DFT results

Compound	Space group	Case	measured	Functional	Remark	Calculated VBM–CBM gap [eV]
NiSeO<sub>4</sub>	Cmcm	-	-	GW (G₀W₀@r2SCAN)	-	4.48
Li<sub>3</sub>Pb<sub>2</sub>PaSe<sub>6</sub>	C2/m	-	-	DFT-HSE06	-	1.97
BaLuP<sub>2</sub>O<sub>8</sub>	P-3m1	under 8 GPa	-	DFT-HSE06	-	0.00
IrSiP	Pmn2<sub>1</sub>	biaxially strained by +0.75% in the (010) plane	-	HSEsol	-	0.54
Nb2MoGe2	P4/mbm	-	-	DFT-r2SCAN	-	0.00
C<sub>12</sub>H<sub>10</sub>O<sub>4</sub>S<sub>2</sub>	P-1	-	-	DFT-HSE06	-	2.78
Sn5SSe3Te	I4mm	-	-	HSE03	doubtful: the gap is so narrow that the bands may be crossed or inverted	0.10
BaAuAs	P6<sub>3</sub>/mmc	-	-	M06-SX	-	0.00
Zr<sub>2</sub>ZnAl	P4/mmm	-	-	DFT (LDA)	-	0.00
C<sub>12</sub>H<sub>16</sub>Cl<sub>2</sub>CuN<sub>4</sub>O<sub>2</sub>	P-1	-	-	DFT-HSE06	-	3.36
ZnCdSSe	Pmm2	-	Cd0.5Zn0.5S0.5Se0.5 (wurtzite, P63mc): band gap = 2.45 eV (film, 300 K, optical transmission)	RS-DDH	-	1.97
NiAuAgIn	I-4m2	-	-	HISS	-	0.00